{"formula": "CdI2-type vanadium diiodide", "sg": "No. 164", "case": "(10-13)-oriented surface, I-terminated, with I, V and I beneath, from the bulk band edges", "xc": "r2SCAN+U+rVV10", "surface ionization energy [eV]": 6.25}
{"formula": "Cs2HgSnTe4", "sg": "I-42m", "case": "(100) surface, 9.0 Å film", "xc": "LDA", "surface ionization energy [eV]": 5.25}
{"formula": "TlGdTi₂O₆", "sg": "No. 31", "case": "(210)-oriented surface", "xc": "r²SCAN", "surface ionization energy [eV]": 5.16}
{"formula": "NbS2H", "sg": "R3m", "case": "sheet, 1 layer", "xc": "rev-vdW-DF2", "surface ionization energy [eV]": 6.89}
{"formula": "Hg₂NiTeO₆", "sg": "No. 148", "case": "(0001)-oriented surface", "xc": "r²SCAN", "surface ionization energy [eV]": 6.02}
{"formula": "manganese(II) telluride (MnTe)", "sg": "No. 216", "case": "(110)-oriented surface", "measured": "MnTe (P63mc): surface ionisation energy 5 eV (film, UPS work function plus XPS valence-band maximum)", "xc": "r²SCAN", "surface ionization energy [eV]": 5.78}
{"formula": "YWN3", "sg": "Ama2", "case": "(100) surface, ending in YWN3 over YWN3, from the bulk band edges", "xc": "HSE06", "surface ionization energy [eV]": 5.22}
{"formula": "Na₂Mg(CO₃)₂", "sg": "No. 148", "case": "(01-15)-oriented surface, O-terminated, with O and O beneath, from the bulk band edges", "xc": "r²SCAN", "surface ionization energy [eV]": 6.40}
{"formula": "CaBi₂O₆", "sg": "No. 162", "case": "(11-21)-oriented surface, terminated by half a layer of Bi, with O beneath, from the bulk band edges", "xc": "HSE06", "surface ionization energy [eV]": 7.69}
{"formula": "SrGeTeO₆", "sg": "No. 149", "case": "(11-20)-oriented surface, d_slab = 5.1 Å", "xc": "LDA", "surface ionization energy [eV]": 6.20}
{"formula": "La₅Si₃N₉", "sg": "No. 64", "case": "(001)-oriented surface, terminated by half a layer of La₂N₄, with Si beneath, from the bulk band edges", "xc": "HSE06", "surface ionization energy [eV]": 4.51}
{"formula": "Ho3OsO7", "sg": "C2221", "case": "(011) surface", "xc": "r²SCAN", "remark": "4f levels left out", "surface ionization energy [eV]": 5.02}